compound & space group & system & measured & functional & remark & calculated smallest direct gap [eV] \\
\hline
Ba3Mo2O9 & R-3m & - & - & evGW@r2SCAN & - & 4.204 \\
BaO & P63/mmc & - & BaO (NaCl type, Fm-3m): smallest direct gap = 3.98 eV (single crystal, 2 K, direct gap at X point) & HSE06 hybrid DFT & - & 3.492 \\
wurtzite zinc telluride & - & biaxially strained by -1.5% in the (11$\bar{2}$0) plane & ZnTe (P63mc): band gap = 2.3 eV (nanostructure, micro-photoluminescence of single nanowires at room temperature) & AM05 & - & 1.224 \\
AlP (aluminium phosphide) & #136 & uniaxial [001] strain of +1.5% & unstrained AlP (F-43m): smallest direct gap = 3.6 eV (298 K, at zone centre) & HSEsol & - & 2.257 \\
Ga$_2$AlB$_2$N$_5$ & #44 & shear strain of +1.8% between the [010] and [001] directions & - & GGA-PBEsol & - & 2.849 \\
LiLuSTe & P3m1 & (11-20) surface, 8.2 Å film & - & r2SCAN meta-GGA & - & 2.715 \\
CsRbP$_2$F$_8$ & #5 & - & - & PBE0 & - & 6.863 \\
KYO$_2$ & #194 & under an applied pressure of 10 GPa & - & HSE06 hybrid DFT & - & 5.910 \\
GaAl$_4$As$_4$Sb & #44 & - & - & TASK & - & 2.054 \\
ordered Mg$_{0.2}$Zn$_{0.8}$S & #82 & at the lattice parameters of MgZn$_4$Se$_5$ & - & HSE06 hybrid DFT & - & 2.883 \\
Co2S3 & R-3c & on the lattice of Mn2S3 & - & HSE06 hybrid DFT & doubtful & 1.186 \\
SiO2 & C2221 & - & SiO2 (P42/mnm): optical gap = 8.75 eV (single crystal, 290 K, optical absorption threshold) & DFT-LDA & - & 5.528 \\